At the r2SCAN level, hexagonal SnCoCeH2 [P6_3/mmc, #194] shows a Ce-5d N(EF) per eV per Ce atom of 0.59, a Ce-4f N(EF) per eV per Ce atom of 1.14, a Co-3d N(EF) per eV per Co atom of 1.30, a Sn-5s N(EF) per eV per Sn atom of 0.015, a Sn-5p N(EF) per eV per Sn atom of 0.52 and a H-1s N(EF) per eV per H atom of 0.018.

At the r2SCAN level, tetragonal SnAg4Ba2Ge3 [P-4m2, #115] shows a zz component of the Ba electric-field-gradient tensor in its principal axis system of 2.89 ×10²¹ V/m², an EFG asymmetry parameter η at the Ba site of 0.32, a Ba quadrupolar coupling constant CQ (absolute value) of 16.5 MHz, a maximum barium nuclear quadrupole resonance (NQR) frequency of 8.39 MHz, a zz component of the Sn electric-field-gradient tensor in its principal axis system of -17.7 ×10²¹ V/m² and an EFG asymmetry parameter η at the Sn site of 0.00.

According to LDA, tetragonal Mn2YGe2 [I4/mmm, #139] has a mean density of states in a window of roughly ±0.2 eV centred on EF of 0.578 states/eV per atom, a spin polarization near EF of -8.84 % and a largest single-site spin moment (m_max) of 1.767 μB. As measured, Mn2YGe2 (I4/mmm) has an ordered moment of 2.23 μB (for Mn, 2 K, neutron powder diffraction).

At the r²SCAN+rVV10 level, R32 Ni3S2(10-11) on Fm-3m TbN(100) (remark: this method failed a lab check: work of separation) shows an interfacial work of separation of 1.43 J m⁻².

According to r2SCAN, orthorhombic Rh5Zr2Hf [Pbam, #55] has a mean Bader atomic volume of hafnium of 12.4 Å³, a mean Bader atomic volume of zirconium of 12.5 Å³ and a mean Bader atomic volume of rhodium of 18.6 Å³.

At the r2SCAN level, the (10-10) surface of Mn6Si2B [P-62m] shows an E_vac − EF of 4.14 eV.

According to HSE06, RbPaSe2Cl [P21/m] has a calculated smallest direct band-gap energy Eg,dir of 2.34 eV.

At the r²SCAN+U level, monoclinic BaCoP2O8 [C2/m, #12] shows a Néel transition temperature of 14 K, a T_MFA of 34 K, a paramagnetic Curie–Weiss temperature of -55 K, an energy width of the spin-wave spectrum of 23 meV, a spin-wave velocity along the fastest direction of 14 km/s and a min. magnon speed of 2.2 km/s.

According to r²SCAN with HSE06 band edges, H vacancy in BaHI3O9 [P21/c] has a PL band width W(300 K) for electron capture by the 0 state of 0.72 eV.

At the r²SCAN+rVV10 level, a-Hf0.54Al0.23Si0.23O0.754N0.754 (remark: a learned potential made the glass) shows a Cahill–Pohl κ_min at 300 K of 1.0 W/mK, a high-temperature limit of the Cahill-Pohl minimum thermal conductivity of 1.2 W/mK, a longitudinal sound velocity vl of 5.44 km/s and a shear wave velocity of 2.96 km/s.

According to r²SCAN+rVV10 with HSE06 band edges, a WO3 (001) (P4/nmm)/Cu3VSe4 (100) (P-43m) stack has a valence band lineup (WO3 measured from Cu3VSe4) of -2.52 eV and a conduction band lineup (WO3 measured from Cu3VSe4) of -2.55 eV.

According to r2SCAN, the (001) B-niobium(V) oxide surface (top layer O, then O, from the bulk band edges) has a surface electron affinity of 5.09 eV. Measurements on Nb2O5 (phase not stated) find a surface electron affinity of 4.33 eV.